Calculated properties

PET-OMAD-S (machine-learned potential) run on La2PTe [P4/mmm] finished: volume = 30 Å³ per atom
HSE06 run on KHfO2F [No. 123] finished: volume = 14 Å³ per atom
r2SCANh run on rock-salt thorium nitride [No. 225] finished: volume = 17 Å³ per atom; vs measured: volume 17.01 Å³/atom (diffraction)
r2SCAN run on ZrTi2N [No. 65] finished: volume = 15 Å³ per atom
r2SCAN run on LiZnN [F-43m] finished: volume = 10 Å³ per atom; vs measured: volume 9.67 Å³/atom (diffraction)
PBE+D3(BJ) run on rock-salt barium monotelluride [No. 225], +1% equibiaxial strain in (110) finished: volume = 43 Å³ per atom; vs measured: unstrained BaTe (Fm-3m): volume 42.62 Å³/atom (diffraction)
LDA run on B1 scandium monoselenide finished: volume = 19 Å³ per atom; vs measured: volume 20.09 Å³/atom (diffraction)
PET-OMat-S (machine-learned potential) run on tetragonal BaNi2As2 [No. 139] finished: volume = 20 Å³ per atom
r2SCAN run on Co2PtBe2 [No. 139] finished: volume = 10 Å³ per atom
PET-OMAD-S (machine-learned potential) run on zinc-blende aluminum monophosphide [No. 216] finished: volume = 20 Å³ per atom
r2SCAN run on KNa2HSe2 [No. 186] finished: volume = 26 Å³ per atom
PBE run on BAlN2 [No. 166] finished: volume = 7 Å³ per atom